Computed values

Ba2ZnReO6 [Fm-3m] was studied in r2SCAN shifted to the HSE06 gap, where its refractive index at long wavelengths equals 3.18, its electronic permittivity equals 10.1, its refractive index at 589 nm equals 0.02, its onset of direct absorption at 1 per μm equals 1.39 eV, its computed onset above band gap equals 0.03 eV and its onset of direct absorption at 10 per μm equals 1.39 eV.
Sr4LaMn5O13 [Pm] was studied in r2SCAN+U shifted to the HSE06 gap, where its refractive index at long wavelengths equals 2.21, its electronic permittivity equals 4.87, its refractive index at 589 nm equals 2.34, its birefringence at long wavelengths equals 0.057, its birefringence at 589 nm equals 0.145 and its onset of direct absorption at 1 per μm equals 2.79 eV.
Within r2SCAN+U+rVV10 shifted to the HSE06 gap, MnCl2 [P-3m1] is found to have a refractive index at long wavelengths of 1.82, an electronic permittivity of 3.31, a refractive index at 589 nm of 1.85, a birefringence at long wavelengths of 0.047, a birefringence at 589 nm of 0.051 and a Abbe number of 41. When MnCl2 (R-3m) is measured, the refractive index is 1.708 (powder, at 589 nm, in the basal plane, grain immersion in white light).
Within r2SCAN+U shifted to the HSE06 gap, Li3Mo(PO4)2 [C2/m] is found to have a refractive index at long wavelengths of 1.80, an electronic permittivity of 3.23, a refractive index at 589 nm of 1.83, a birefringence at long wavelengths of 0.034, a birefringence at 589 nm of 0.038 and a Abbe number of 41.
Within r2SCAN+U shifted to the HSE06 gap, NaCeTiO4 [P4/nmm] is found to have a refractive index at long wavelengths of 2.00, an electronic permittivity of 4.01, a refractive index at 589 nm of 2.13, a birefringence at long wavelengths of 0.056, a birefringence at 589 nm of 0.256 and an onset of direct absorption at 1 per μm of 2.14 eV.
Li3Y2PuTe6 [C2/m] was studied in r2SCAN+rVV10 shifted to the HSE06 gap, where its refractive index at long wavelengths equals 2.68, its electronic permittivity equals 7.20, its refractive index at 589 nm equals 3.01, its birefringence at long wavelengths equals 0.142, its birefringence at 589 nm equals 0.251 and its onset of direct absorption at 1 per μm equals 2.00 eV.
C6H20N2S6 [P2/c] was studied in r2SCAN+rVV10 shifted to the HSE06 gap, where its refractive index at long wavelengths equals 1.87, its electronic permittivity equals 3.49, its refractive index at 589 nm equals 1.95, its birefringence at long wavelengths equals 0.323, its birefringence at 589 nm equals 0.448 and its Abbe number equals 9.8.
Within r2SCAN+rVV10 shifted to the HSE06 gap, BaSr3Zr4Se12 [Pm] is found to have a refractive index at long wavelengths of 2.90, an electronic permittivity of 8.38, a refractive index at 589 nm of 3.45, a birefringence at long wavelengths of 0.223, a birefringence at 589 nm of 0.623 and an onset of direct absorption at 1 per μm of 1.51 eV.
Within r2SCAN+rVV10 shifted to the HSE06 gap, ScPSe4 [P-1] is found to have a refractive index at long wavelengths of 2.68, an electronic permittivity of 7.20, a refractive index at 589 nm of 3.02, a birefringence at long wavelengths of 0.321, a birefringence at 589 nm of 0.504 and an onset of direct absorption at 1 per μm of 1.94 eV.
Within r2SCAN+rVV10 shifted to the HSE06 gap, Co(SH)S [P21/m] is found to have a refractive index at long wavelengths of 2.95, an electronic permittivity of 8.73, a refractive index at 589 nm of 3.70, a birefringence at long wavelengths of 0.283, a birefringence at 589 nm of 0.695 and an onset of direct absorption at 1 per μm of 2.11 eV.
Na3Cd2FeO6 [C2/m] was studied in r2SCAN+U shifted to the HSE06 gap, where its refractive index at long wavelengths equals 2.36, its electronic permittivity equals 5.56, its refractive index at 589 nm equals 2.94, its birefringence at long wavelengths equals 0.258, its birefringence at 589 nm equals 0.692 and its onset of direct absorption at 1 per μm equals 2.00 eV.
Rb2H(BH4) [Imm2] was studied in r2SCAN shifted to the HSE06 gap, where its refractive index at long wavelengths equals 1.60, its electronic permittivity equals 2.56, its refractive index at 589 nm equals 1.63, its birefringence at long wavelengths equals 0.008, its birefringence at 589 nm equals 0.011 and its Abbe number equals 25.
ScSeS [C2/m] was studied in r2SCAN shifted to the HSE06 gap, where its refractive index at long wavelengths equals 2.80, its electronic permittivity equals 7.83, its refractive index at 589 nm equals 3.41, its birefringence at long wavelengths equals 0.414, its birefringence at 589 nm equals 0.888 and its onset of direct absorption at 1 per μm equals 1.93 eV.
SrRu(PO4)2 [C2/m] was studied in r2SCAN shifted to the HSE06 gap, where its refractive index at long wavelengths equals 1.89, its electronic permittivity equals 3.58, its refractive index at 589 nm equals 1.98, its birefringence at long wavelengths equals 0.058, its birefringence at 589 nm equals 0.104 and its onset of direct absorption at 1 per μm equals 2.47 eV.
Within r2SCAN shifted to the HSE06 gap, AgSbOSe [P4/nmm] is found to have a refractive index at long wavelengths of 3.52, an electronic permittivity of 12.4, a refractive index at 589 nm of 4.19, a birefringence at long wavelengths of 0.208, a birefringence at 589 nm of 0.354 and an onset of direct absorption at 1 per μm of 1.37 eV.
Within r2SCAN shifted to the HSE06 gap, Li3Y2ScS6 [C2/m] is found to have a refractive index at long wavelengths of 2.35, an electronic permittivity of 5.52, a refractive index at 589 nm of 2.48, a birefringence at long wavelengths of 0.102, a birefringence at 589 nm of 0.129 and a Abbe number of 14.
Ba2CuSn2F14 [C2/c] was studied in r2SCAN shifted to the HSE06 gap, where its refractive index at long wavelengths equals 1.45, its electronic permittivity equals 2.11, its refractive index at 589 nm equals 1.46, its birefringence at long wavelengths equals 0.017, its birefringence at 589 nm equals 0.018 and its Abbe number equals 100.
C18H32MnN2O8P2 [P-1] was studied in r2SCAN+rVV10 shifted to the HSE06 gap, where its refractive index at long wavelengths equals 1.64, its electronic permittivity equals 2.70, its refractive index at 589 nm equals 1.68, its birefringence at long wavelengths equals 0.199, its birefringence at 589 nm equals 0.247 and its onset of direct absorption at 1 per μm equals 2.43 eV.
FrPdF3 [Pm-3m] was studied in r2SCAN shifted to the HSE06 gap, where its refractive index at long wavelengths equals 1.93, its electronic permittivity equals 3.71, its refractive index at 589 nm equals 2.02, its Abbe number equals 12, its onset of direct absorption at 1 per μm equals 4.04 eV and its computed onset above band gap equals 0.41 eV.
InWO4F [C2/m] was studied in r2SCAN shifted to the HSE06 gap, where its refractive index at long wavelengths equals 1.73, its electronic permittivity equals 2.99, its refractive index at 589 nm equals 1.75, its birefringence at long wavelengths equals 0.030, its birefringence at 589 nm equals 0.032 and its Abbe number equals 41.
BaZrSiO5 [C2/c] was studied in r2SCAN shifted to the HSE06 gap, where its refractive index at long wavelengths equals 1.83, its electronic permittivity equals 3.35, its refractive index at 589 nm equals 1.86, its birefringence at long wavelengths equals 0.080, its birefringence at 589 nm equals 0.087 and its Abbe number equals 45.
Li2SmErSe4 [P2/m] was studied in r2SCAN shifted to the HSE06 gap, where its refractive index at long wavelengths equals 2.48, its electronic permittivity equals 6.17, its refractive index at 589 nm equals 2.67, its birefringence at long wavelengths equals 0.114, its birefringence at 589 nm equals 0.157 and its onset of direct absorption at 1 per μm equals 3.33 eV.
Within r2SCAN shifted to the HSE06 gap, Na2AuP [Cmcm] is found to have a refractive index at long wavelengths of 3.33, an electronic permittivity of 11.1, a refractive index at 589 nm of 2.42, a birefringence at long wavelengths of 1.477, a birefringence at 589 nm of 1.977 and an onset of direct absorption at 1 per μm of 1.07 eV.
FeInGaF6 [C2] was studied in r2SCAN+U shifted to the HSE06 gap, where its refractive index at long wavelengths equals 1.61, its electronic permittivity equals 2.59, its refractive index at 589 nm equals 1.65, its birefringence at long wavelengths equals 0.006, its birefringence at 589 nm equals 0.010 and its Abbe number equals 23.